tetragonal YZn12 (#139) by r²SCAN+rVV10 => volume 15 Å³/atom; vs measured: volume = 15.73 Å³/atom (diffraction)
Cs2Au3 (Immm) by r²SCAN+rVV10 => volume 31 Å³/atom
CaBe(CO3)2 (C2) by r2SCAN => volume 13 Å³/atom
ScZrAl2 (R3m) by r2SCAN => volume 19 Å³/atom
rhombohedral Nb2MoB6 (#166) by PET-OMAD-S (machine-learned potential) => volume 9 Å³/atom
InAlSe3 (R3m) by r2SCAN => volume 26 Å³/atom
monoclinic Lu3TaO4N2 (#14) by HSE06 => volume 13 Å³/atom
orthorhombic Gd2MnFeC4 (#25) by r2SCAN => volume 13 Å³/atom
tetragonal TaMoOs4Ga2 (#123) by PBE => volume 15 Å³/atom
trigonal Sc2NCl2 (#164) by rev-vdW-DF2 => volume 17 Å³/atom
tetragonal NbO(AsO4) (#85) by r2SCAN => volume 13 Å³/atom
delta-TiH2 (Fm-3m), -1% biaxial strain in the (001) plane by PBE => volume 7 Å³/atom; vs measured: unstrained TiH2 (Fm-3m): volume = 7.25 Å³/atom (diffraction)
B3 ZnO, under biaxial strain of +1.5% in the (111) plane by PET-OMAD-S (machine-learned potential) => volume 12 Å³/atom; vs measured: unstrained ZnO (P63mc): volume = 11.90 Å³/atom (293 K, diffraction)
orthorhombic Li4SnS4 by r2SCAN => volume 20 Å³/atom
monoclinic ScMoO4 (#12) by r²SCAN+rVV10 => volume 11 Å³/atom
Os2Ge3 (Pbcn) by r²SCAN+rVV10 => volume 15 Å³/atom; vs measured: volume = 14.96 Å³/atom (diffraction)
monoclinic KAuMoO4 (#15) by r²SCAN+rVV10 => volume 18 Å³/atom
monoclinic Zn3Be2Se5 (#5) by HSE06 => volume 20 Å³/atom
monoclinic Zn4Te5 (#5) by r²SCAN+rVV10 => volume 29 Å³/atom
Mg2(SeO3)(TeO3) (Pmn21) by r2SCAN => volume 12 Å³/atom
MnSn (P63/mmc) by r2SCAN => volume 21 Å³/atom
cubic K2S (#225) by PBE => volume 35 Å³/atom; vs measured: volume = 33.65 Å³/atom (diffraction)
cubic Li3NbO4 (#215) by r2SCAN => volume 11 Å³/atom; vs measured: Li3NbO4 (C2/m): volume = 9.39 Å³/atom (20 K, diffraction)
tetragonal KLiTe (#129) by r²SCAN+rVV10 => volume 29 Å³/atom; vs measured: volume = 30.12 Å³/atom (diffraction)
triclinic La3YI2O12Cl2 (#1) by r2SCAN => volume 16 Å³/atom
monoclinic Sc4CI4Cl (#12) by r²SCAN+rVV10 => volume 26 Å³/atom
Ni3Sb4O6F6 (I-43m) by r²SCAN+U => volume 14 Å³/atom; vs measured: volume = 13.87 Å³/atom (293 K, diffraction)
3R-CuAlO2 by PBE => volume 10 Å³/atom; vs measured: volume = 10.04 Å³/atom (diffraction)
Li2NiO2 (P-3m1) by r2SCAN => volume 8 Å³/atom; vs measured: Li2NiO2 (Immm): volume = 9.39 Å³/atom (diffraction)
tetragonal ThAsSe (#129) by PBEsol => volume 23 Å³/atom
monoclinic NaPb2SbS4 (#8) by r²SCAN+rVV10 => volume 26 Å³/atom
YNi4B (P6/mmm) by r2SCAN => volume 12 Å³/atom